- wurtzite CdSe [P63mc], +0.5% biaxial strain in the (10-10) plane: PBEsol+D3(BJ) cell volume per atom 27.5 Å3/atom [experiment: unstrained CdSe (P63mc): volume = 28.05 Å³/atom (diffraction)]
- Zr2Ni4GaSb [P-3m1], -1% strain applied along the [1-100] axis: HSE06 hybrid DFT cell volume per atom 15.0 Å3/atom
- Fr2TaOCl5 [I4mm]: HISS computed minimum direct band gap 4.934 eV, directionally averaged hole effective mass (harmonic mean) 2.365 m₀
- ZrRuIr2 [P4/mmm]: r2SCAN meta-GGA cell volume per atom 15.4 Å3/atom
- breithauptite (NiSb): r2SCAN meta-GGA mass per unit volume 8.75 g cm⁻³, decomposition energy ΔE_d (compound minus competing phases) -76 meV per atom, cohesive energy per atom 3.85 eV per atom, density of states at the Fermi level 0.43 per eV per atom [experiment: density = 8.23 g/cm³ (breithauptite, specific gravity)]
- NaLa2(CO3)3F [P-6m2]: r2SCAN meta-GGA electron Fröhlich parameter α_e 7.23, hole polaron coupling constant (Froehlich alpha) 6.82, mean longitudinal optical phonon energy 53 meV
- ordered AlTe0.5Se0.5 [P-6m2]: DD-RSH-CAM computed minimum direct band gap 2.376 eV
- V2WMo2 [R-3m], (0001) surface, 17.7 Å film: r2SCAN meta-GGA DOS within ~0.2 eV of E_F 0.712 states/eV per atom